When Cu₂InBS₄ (I4̄, #82) is calculated with hybrid DFT (HSE06), the calculated band gap is 2.44 eV. When the (110) facet of Ta₃W₂Ru (P4/mmm, #123) (9.0 Å thick layer) is calculated with r²SCAN+SOC, the calculated band gap is 0.00 eV. We ran r²SCAN+rVV10 on C₁₅H₁₂N₂O₄ (P1̄, #2) and found that its calculated band gap is 1.95 eV. When CoPt (Pnma, #62) is calculated with MS-B86bl, the calculated band gap is 0.00 eV. In the lab, CoPt (P4/mmm) shows a band gap of 0 eV (metallic, no gap). When C₆H₁₅Cl₂N (P1̄, #2) is calculated with hybrid DFT (HSE06), the calculated band gap is 6.08 eV. We ran hybrid DFT (HSE06) on BeZnSe2 (Cm) (-0.8% uniaxial strain along [010]) and found that its calculated band gap is 3.44 eV. We ran DFT (r2SCAN) on Zn2Al2O5 (C2/m) and found that its calculated band gap is 2.07 eV. We ran r²SCAN+rVV10 on Rb₃ThNp₃Se₈ (C2/m, #12) and found that its calculated band gap is 0.93 eV. We ran hybrid DFT (HSE06) on NH₄PO₃-II and found that its calculated band gap is 7.39 eV. When InGa₄P₃As₂ (R3m, #160) is calculated with PBE0, the calculated band gap is 2.25 eV. We ran hybrid DFT (HSE06) on Bi₂CdO₂Se₂ (P4₂/nmc, #137) and found that its calculated band gap is 1.82 eV. When Ca₂Cu₂Te₃ (R3̄m, #166) is calculated with hybrid DFT (HSE06), the calculated band gap is 1.92 eV. When Sr₃Pd₂Zn (Pnma, #62) is calculated with DFT (r2SCAN), the calculated band gap is 0.00 eV. We ran hybrid DFT (HSE06) on Sr2InGaS5 (Cmc21) and found that its calculated band gap is 2.85 eV. When HfS₃ (P2₁/m, #11) (+3% uniaxial deformation along [100]) is calculated with MS2, the calculated band gap is 1.27 eV. When unstrained HfS3 (P21/m) is measured, the band gap is 1.95 eV. We ran hybrid DFT (HSE06) on NaYbS2 (R-3m) and found that its calculated band gap is 2.24 eV. Experimentally, it has a band gap of 2.7 eV (optical absorption). When ThFe₂Si₂ (I4/mmm, #139) is calculated with hybrid DFT (HSE06), the calculated band gap is 0.00 eV. When Ag₂OF₂ (C2/m, #12) is calculated with hybrid DFT (HSE06), the calculated band gap is 1.58 eV. When AgBi5Se8 (F-43m) is calculated with r²SCAN+rVV10, the calculated band gap is 1.34 eV. We ran mBEEF on Mn₂Al (I4/mcm, #140) (remark: not the ground state; doubtful) and found that its calculated band gap is 0.00 eV. When MgZn₃Se₂Te₂ (P3m1, #156) is calculated with hybrid DFT (HSE06), the calculated band gap is 1.68 eV. When wurtzite ZnTe (at 0.5 GPa) is calculated with hybrid DFT (HSE06), the calculated band gap is 2.31 eV. When ZnTe (P63mc) is measured, the band gap is 2.3 eV (nanostructure, micro-photoluminescence of single nanowires at room temperature). When TiV₂Sn (P4₂/mmc, #131) is calculated with DFT (r2SCAN), the calculated band gap is 0.00 eV. When rocksaline MgMoN₂ is calculated with G0W0 with spin-orbit coupling, the calculated band gap is 1.31 eV. We ran DFT (r2SCAN) on W2SnS5Te (Cm) and found that its calculated band gap is 0.40 eV. We ran hybrid DFT (HSE06) on Nb₃S (Pm3̄n, #223) and found that its calculated band gap is 0.00 eV. We ran hybrid DFT (HSE06) on Ga2SnGeO7 (P-1) and found that its calculated band gap is 3.83 eV. When Ni₂Se₃ (R3̄m, #166) is calculated with DFT-LDA, the calculated band gap is 0.00 eV. When Zr₈FeGa₂ (C2/m, #12) is calculated with DFT (r2SCAN), the calculated band gap is 0.00 eV. When CuCd₂GaSe₄ (I4̄, #82) is calculated with hybrid DFT (HSE06), the calculated band gap is 1.27 eV. When LiY₃Si₂O₈F₂ (C2/c, #15) is calculated with hybrid DFT (HSE06), the calculated band gap is 7.15 eV. We ran hybrid DFT (HSE06) on TiCrFeGa (F4̄3m, #216) and found that its calculated band gap is 0.91 eV.